Calculated properties

- SrHfO₃–Sr₀.₅Ca₀.₅HfO₃ heterointerface, (001) orientation, at the in-plane lattice constant of Sr₀.₅Ca₀.₅HfO₃: a dielectric-dependent hybrid + spin-orbit coupling band offset VBM(SrHfO₃) − VBM(Sr₀.₅Ca₀.₅HfO₃) -0.015 eV, calculated band gap of SrHfO₃ 6.374 eV, calculated band gap of Sr₀.₅Ca₀.₅HfO₃ 6.492 eV
- Li₉Mg₃(PO₄)₄F₃ (P6₃, no. 173): DFT-r2SCAN average Bader volume of Li 3.2 Å^3, average Bader volume of Mg 4.5 Å^3, average Bader volume of P 2.7 Å^3, average Bader volume of O 15.7 Å^3, average Bader volume of F 13.1 Å^3
- NbVIrPt (Pmmm, no. 47): DFT-r2SCAN number of 5d electrons per platinum atom in filled states 8.8, centre of gravity of the occupied Pt 5d states with respect to the Fermi energy -4.36 eV
- CsSmZnTe₃ (Cmcm, no. 63), 300 K: r²SCAN+rVV10 κph 1.0 W/m·K, lattice thermal conductivity κ_pure of isotopically pure material 1.0 W/m·K, polycrystalline lattice thermal conductivity (100 nm grain size) 0.83 W/m·K, thermal diffusivity α (lattice only) 0.91 mm²/s, ρc_v 1.11 MJ/(m³ K), heat-capacity-weighted anharmonic linewidth-to-frequency ratio in percent 2.6
- epsilon-Ti2N (P42/mnm), -2% biaxial strain in the (110) plane: r²SCAN-L mean atomic volume 12.0 Å^3/atom [lab value: unstrained Ti2N (P42/mnm): volume 12.37 Å³/atom (diffraction)]
- Ta₂NiRu (Cmcm, no. 63): DFT-r2SCAN E_f -0.25 eV atom⁻¹
- HfV₆Ge₆ (P6/mmm, no. 191), tungsten dopant on a vanadium site, 1/18 substitution: rMS-RPBEl calculated E_LUMO − E_HOMO 0.000 eV
- (1 0 2̄)-oriented dimolybdenum trisulfide surface (P2₁/m, no. 11), terminated by S (out of MoS) over Mo and S: DFT-r2SCAN electron work function 4.43 eV
- ZrTi₂N₄ (Cmcm, no. 63): DFT-r2SCAN calculated density 5.56 g/cm^3, energy relative to competing phases 12 meV atom⁻¹, atomisation energy per atom 6.62 eV atom⁻¹, N(EF) 0.06 per eV per atom
- SrMg₅In₆ (Cmmm, no. 65): DFT-r2SCAN C44 15.5 GPa, C55 20.2 GPa, C66 23.2 GPa
- Co₃NiP₂ (Pmc2₁, no. 26): DFT-r2SCAN mean atomic volume 10.6 Å^3/atom
- La2ScAs2 (P4/mbm): r²SCAN+rVV10 Fermi-level density of states 0.81 per eV per atom
- K₂MnCr₂Te₆ (C2/m, no. 12): r²SCAN+rVV10 Mn local moment 3.68 μ_B, Cr local moment 3.16 μ_B
- DyCu₄Al₈ (I4/mmm, no. 139): DFT-r2SCAN K0 115 GPa
- hexagonal ZrP (P63/mmc), (10-10) surface, ending in P (out of Zr2P) over 2 Zr (out of Zr2P) and 2 P: DFT-r2SCAN shift of the outer P atoms toward the vacuum, relative to the slab midplane -0.20 angstrom
- W4TaN5 (P-6m2): vdW-DF-C09 mean atomic volume 10.3 Å^3/atom
- ordered LaNi₂Ga₀.₅Al₁.₅ (P4̄m2, no. 115): DFT-PBEsol mean atomic volume 17.1 Å^3/atom
- CaCoSi₄O₁₀ (Ccce, no. 68): r²SCAN+U single-axis rms displacement u_rms (Ca, 298 K) 0.095 angstrom, single-axis rms displacement u_rms (Co, 298 K) 0.087 angstrom, single-axis rms displacement u_rms (Si, 298 K) 0.080 angstrom, single-axis rms displacement u_rms (O, 298 K) 0.127 angstrom
- calcite-type ferric borate (R3̄c, no. 167): r²SCAN+U mean Bader charge on iron atoms 2.01 e, mean Bader charge on boron atoms 2.42 e, mean Bader charge on oxygen atoms -1.48 e
- (1 0 0)-oriented tantalum hemicarbide surface (Pnnm, no. 58), terminated by half a layer of C over 2 Ta: DFT-r2SCAN shift of the outer C atoms toward the vacuum, relative to the slab midplane -0.28 angstrom
- Pd5Au7 (C2/m), (20-1) surface: DFT-r2SCAN electron work function 5.23 eV
- Tl₂TiI₂Br₄ (I4/mmm, no. 139): r²SCAN+rVV10 electric field gradient Vzz at I 21.1 ×10²¹ V/m², η of the EFG at I 0.00, I quadrupolar coupling constant CQ (absolute value) 351 MHz, highest NQR transition frequency for I 105 MHz, electric field gradient Vzz at Br 14.0 ×10²¹ V/m², η of the EFG at Br 0.44
- Os₂PoTe₃ (R3̄, no. 148): r²SCAN+rVV10 net magnetization 0.00 μ_B/atom
- Sn₃Bi₂ (Immm, no. 71): r²SCAN+rVV10 electric field gradient Vzz at Bi -26.9 ×10²¹ V/m², η of the EFG at Bi 0.77, Bi quadrupolar coupling constant CQ (absolute value) 275 MHz, highest NQR transition frequency for Bi 43.5 MHz